La2Y2CSb2 in I4/mmm by r²SCAN+rVV10 (remark: metallic, and in good metals electrons carry most of the heat) -> Pugh's ratio B/G 2.00, longitudinal wave speed c_L 4.37 km/s, speed of sound (transverse waves) 2.39 km/s, Debye sound velocity v_D 2.67 km/s, Debye temperature 264 K, κ_ph,min 0.56 W m⁻¹ K⁻¹
Au₂Cu in I4/mmm by HISS (remark: doubtful: the cells may differ in a second way, such as a distortion that only some of them made, so their differences needn't come from the stated change) -> density of states N(E) averaged over approximately E_F ± 0.4 eV 0.222 states/eV per atom
FeO₁₁P₃ in C2/c by r²SCAN+U -> computed E_g (direct) 2.67 eV
HgO₄W in C2/c, at 600 K by r2SCAN meta-GGA -> median heat-carrier speed in the least thermally conductive direction 1.1 km/s, median lifetime of heat-carrying phonons along the direction of lowest thermal conductivity 4.2 ps
Ga₂LaMgNi₂ in P3̄m1, at 3 GPa by LDA (VWN) -> computed E_gap 0.00 eV
AsGaSe in P3̄m1 by r²SCAN+rVV10 -> B_0 33 GPa
FeOBr in P2/c by rVV10+SOC -> computed E_gap 0.18 eV
ordered Ga₀.₂₅Al₀.₇₅Sb in P4̄3m, free holes by r²SCAN + SOC (remark: The undoped crystal's own electrons and holes change the coefficient by 10 μV/K or more up to 10¹⁸ per cm³ at 900 K, and the second set's often at heavier doping and lower temperature too. Those values hang on the gap, and on giving electrons and holes the same relaxation time. r2SCAN usually makes a gap too narrow. HSE06 gives these bands a gap of 0.90 eV) -> absolute Seebeck coefficient S(T = 900 K) at doping level N = 1e+18 cm⁻³ 224 μV K⁻¹, absolute Seebeck coefficient S(T = 900 K) at doping level N = 1e+19 cm⁻³ 382 μV K⁻¹, absolute Seebeck coefficient S(T = 900 K) at doping level N = 1e+20 cm⁻³ 206 μV K⁻¹, absolute Seebeck coefficient S(T = 900 K) at doping level N = 1e+21 cm⁻³ 85 μV K⁻¹
AgNa₃O₂ in Ibam, Sr_Ag center by HSE06 hybrid DFT -> donor level (0/+1) above E_v 2.08 eV, donor level (0/+1) below E_c 0.20 eV
Nb₁₄S₅ in Pnma by r2SCAN meta-GGA -> B_0 196 GPa
CsF₆SiTl in P312 by r2SCAN meta-GGA -> hole effective mass m_h* in the (001) plane 4.2 m₀, m*_h,∥c 21 m₀
S₃SbY in P2₁/m, S_Sb center, in the growth that favours it most by r²SCAN+rVV10 with HSE06 band edges -> formation energy (E_F = E_g/2) 1.07 eV
AlCa₃Li₂ in P3̄m1 by r2SCAN meta-GGA -> reflectance (λ = 450 nm) 50 %, reflectance (λ = 550 nm) 44 %, reflectance (λ = 633 nm) 50 %, reflectance (λ = 650 nm) 52 %
NaLi3CrSbO6 in C2 by r²SCAN+U -> computed E_gap 3.49 eV
BFMg₂O₃ in Pnma, at 300 K by r2SCAN meta-GGA -> κ_L 9.5 W m⁻¹ K⁻¹, κ_L (isotopically pure) 9.7 W m⁻¹ K⁻¹, lattice thermal conductivity at a crystallite size of 100 nm 7.2 W m⁻¹ K⁻¹, phonon thermal diffusivity 3.3 mm²/s, constant-volume heat capacity 2.85 MJ/(m³ K), heat-capacity-weighted anharmonic linewidth (% of frequency) 1.5
BaO₅Sr₂Zr in Immm by r2SCAN meta-GGA -> volume per atom 16.6 Å^3/atom
Ga₃Rh₄Y in R3̄m by r2SCAN meta-GGA -> reflectance (λ = 450 nm) 45 %, reflectance (λ = 550 nm) 52 %, reflectance (λ = 633 nm) 53 %, reflectance (λ = 650 nm) 53 %
TiVSb in Pmmn by r2SCAN meta-GGA -> computed SOC-corrected band gap 0.00 eV
delafossite PtCoO₂ (0001)/cubic Ca₃SnO (110) interface by r²SCAN+rVV10 with HSE06 band edges (remark: this method failed a lab check: a barrier's change between two metals on one substrate) -> Φ_Bn 0.62 eV, Φ_Bp -0.38 eV
V2Ru2CoNiPt2 in Pmmm, 1 + 1 superlattice by rSCAN (remark: doubtful: it includes the strain energy of another functional's geometry) -> heat of formation -0.29 eV atom⁻¹
BLiO₂ in P2₁/c by r2SCAN meta-GGA -> average Bader volume of Li 3.0 Å3, average Bader volume of B 1.5 Å3, average Bader volume of O 16.2 Å3
L11 CuPt, Li_Pt center, 1 in 16 by r2SCAN meta-GGA -> density of states N(E) averaged over approximately E_F ± 0.4 eV 0.470 states/eV per atom
HfPtS₈Sn₂ in C2/m by BEEF-vdW -> heat of formation -0.68 eV atom⁻¹
CuIO₆Tl in P312 by r2SCAN meta-GGA -> Fermi-level density of states g(E_F) in the presence of SOC 0.17 per eV per atom
C₁₆H₁₈ClNO₃ in P1̄ by r²SCAN+rVV10 -> computed E_gap 1.36 eV
Eu₂GaI in P2₁/m by r²SCAN+rVV10 -> Fermi-level density of states g(E_F) in the presence of SOC 0.85 per eV per atom
Cu₂In₂S₅Zn in Cm by HSE06 hybrid DFT -> volume per atom 21.2 Å^3/atom
InNbS₂ in P6₃/mmc by r2SCAN meta-GGA -> average Bader volume of In 24.7 Å3, average Bader volume of Nb 13.2 Å3, average Bader volume of S 21.7 Å3
Cl₄LiLu in P2/c by r²SCAN+rVV10 -> 5d-projected electron count per Lu site in the occupied bands 1.7, 4f-projected electron count per Lu site in the occupied bands 14, Lu 4f-band center vs. VBM (occupied states) -2.83 eV, 3p-projected electron count per Cl site in the occupied bands 5.5, Cl 3p-band center vs. VBM (occupied states) -1.51 eV
(Co₀.₇₅Fe₀.₂₅)₂MnAl in Fm3̄m, randomly substituted solid solution by r2SCAN meta-GGA -> heat of formation -0.28 eV atom⁻¹
orthorhombic CdCu₂GeS₄ by rVV10 -> volume per atom 20.7 Å^3/atom [experiment: volume 19.85 Å³/atom (diffraction)]
BiPdTeO6 in P-31c by r²SCAN and HSE06 -> high-frequency dielectric constant 5.83, ionic dielectric constant 16.5, index of refraction 2.42, birefringence 0.210, optical reflectivity at photon energies below E_g 0.172, electronic dipole polarizability 17.8 Å³ per formula unit